Simulation summary

compound & symmetry & system & functional & result & experiment \\
\hline
tetragonal YMgSn2 & I-42m & - & DFT-r2SCAN & formation enthalpy -0.6 eV/atom & - \\
tetragonal SrSnBi2 & P4/mmm & - & r2SCAN+rVV10 & ε″ (interband, 0.5 eV) 84; ε″ (interband, 0.75 eV) 52; ε″ (interband, 1 eV) 45; ε″ (interband, 1.25 eV) 37; ε″ (interband, 1.5 eV) 27; ε″ (interband, 2 eV) 15 & - \\
hexagonal FeInO3 & P63/mmc & - & r2SCAN+U & formation enthalpy -1.8 eV/atom & - \\
La2Pd6As & R-3m & - & DFT-r2SCAN & calculated electronic band gap 0.0 eV & - \\
tetragonal ScInN2 & P-4m2 & - & a thermal average over PBEsol's bands (fitted to HSE06's) & electron conductivity mass m*_c from the HSE06 band structure 0.291 m0 & - \\
Pb0.867Zn0.133Se & Fm-3m & random substitutional alloy & r2SCAN+rVV10 & average lead–selenium nearest-neighbour (NN) separation 3.08 Å; average zinc–selenium nearest-neighbour (NN) separation 2.92 Å & - \\
NaMo6Se8 & R-3 & - & DFT (LDA) & mean atomic volume 20 Å3/atom & volume = 20.66 Å³/atom (300 K, diffraction) \\
rhombohedral TlBi2GaO6 & R3 & - & DFT-r2SCAN & electric field gradient V_zz at Tl 23.2 ×10²¹ V/m²; thallium electric field gradient (EFG) asymmetry parameter 0.00; electric field gradient V_zz at Ga 3.18 ×10²¹ V/m²; gallium electric field gradient (EFG) asymmetry parameter 0.00; unsigned quadrupole coupling constant (QCC) of Ga 13.1 MHz; maximum gallium nuclear quadrupole resonance (NQR) frequency 6.56 MHz & - \\